Formula  Symmetry  System  measured  Theory  Remark  Volume [Å³/atom]
K2Cu3Se3  #129  -  -  PBE  -  22.8
NaAlS2  #166  -  -  r2SCAN  -  17.9
Sc5B6  #187  -  -  LDA  -  12.0
Pt2CuAl  #123  -  -  PBEsol  -  13.6
Mg2AgAuSb2  #115  -  -  PET-OMAD-S (machine-learned potential)  -  22.5
rock-salt SrSe  #225  -  volume 30.23 Å³/atom (diffraction)  PBE  -  31.4
Lu5YNiCu3  #99  -  -  PBEsol  -  20.4
CoAs2P  #71  -  -  r2SCAN+rVV10  -  16.1
zinc-blende ZnSe  F-43m  +0.75% biaxial strain in the (001) plane  unstrained ZnSe (F-43m): volume 22.76 Å³/atom (diffraction)  r2SCAN+D3(BJ)  -  22.5
CaRuSi  P4/nmm  -  -  r2SCAN  -  20.0
Bi3SbTe6  #8  -  -  r2SCAN+D3(BJ)  -  34.4
Os  #194  external pressure of 1.5 GPa  Os (P63/mmc) at ambient pressure: volume 13.98 Å³/atom (diffraction)  PBE  -  14.2
UTc2  #166  -  -  r2SCAN  -  17.8
K2PH2  Imm2  -  -  PBEsol  -  23.4
Cs4PtAu3  #10  -  -  r2SCAN+rVV10  -  37.5
Os2Al3  #139  -  -  r2SCAN+rVV10  -  13.6
CsTiI3  #194  -  -  r2SCAN+rVV10  -  38.8
Gd2CSe  #186  -  -  PBE  -  20.9
HfTiInC  #186  -  -  PBEsol  -  16.0
AgMo3  #123  -  -  EAM (force field)  doubtful: it relaxed to a cell whose proportions differ from the given one's by over 8%  16.2
SbBO3  #33  -  -  r2SCAN+D4  -  13.6
ScInN2  #122  -  -  PBEsol  -  14.8
Th4Si3Te2  #187  -  -  r2SCAN  -  27.3
scheelite-type YVO4  #88  -  YVO4 (I41/amd): volume 13.28 Å³/atom (diffraction)  r2SCAN  -  11.8
InGaZnO4  #160  -  -  r2SCAN  -  11.6
GdTaC2  #166  -  -  r2SCAN  -  13.4
c-BP  -  -  volume 11.68 Å³/atom (diffraction)  PBE+D4  -  11.4
Y2NbRu3  P63/mmc  -  -  r2SCAN  -  18.6
NdTaO4  C2/c  -  volume 13.06 Å³/atom (diffraction)  r2SCAN  -  13.3
RbK4As2  #166  -  -  r2SCAN+rVV10  -  35.9
fluorite-type SrCl2  Fm-3m  -  volume 28.30 Å³/atom (diffraction)  LDA  -  26.3
B3 MgS  -  -  MgS (Fm-3m): volume 17.61 Å³/atom (diffraction)  PBEsol  -  22.5